formula  space group  functional  isobaric heat capacity C$_p$ at 300 K (PBEsol) [J/(mol K)]  observed
tetragonal ZrNbSi  I4/mmm  PBEsol, quasi-harmonic to first order, at constant pressure, with the electrons' part, if any  68.7  -
ScCuSn  P63mc  PBEsol, quasi-harmonic to first order, at constant pressure, with the electrons' part, if any  72.3  -
rhombohedral yttrium(III) sulfide (Y2S3)  R$\bar{3}$c  PBEsol, quasi-harmonic to first order, at constant pressure  116.0  -
hexagonal Zr$_5$ZnSn$_3$  P6$_3$/mcm  PBEsol, quasi-harmonic to first order, at constant pressure, with the electrons' part, if any  221.4  -
trigonal MoAl$_{11}$  P$\bar{3}$1m  PBEsol, quasi-harmonic to first order, at constant pressure, with the electrons' part, if any  282  -
HoP  Fm-3m  PBEsol, quasi-harmonic to first order, at constant pressure  46.6  -
monoclinic AlNbO4  C2/m  PBEsol, quasi-harmonic to first order, at constant pressure  106.8  heat capacity = 98.88 J/(mol K) (polycrystal, 273 K, DSC)
cubic La$_3$MgO  Pm$\bar{3}$m  PBEsol, quasi-harmonic to first order, at constant pressure, with the electrons' part, if any  121.5  -
fluorite-type purple gold (AuAl2)  -  PBEsol, quasi-harmonic to first order, at constant pressure, with the electrons' part, if any  70.2  -
tetragonal NaHoIn$_6$  P4/mmm  PBEsol, quasi-harmonic to first order, at constant pressure, with the electrons' part, if any  207.2  -
trigonal Li$_5$Pd$_4$Zn$_2$Ga$_7$  P$\bar{3}$m1  PBEsol, quasi-harmonic to first order, at constant pressure, with the electrons' part, if any  428  -
rock-salt lanthanum phosphide (LaP)  -  PBEsol, quasi-harmonic to first order, at constant pressure, with the electrons' part, if any  47.8  heat capacity = 44.36 J/(mol K) (single crystal, 300 K, relaxation calorimetry)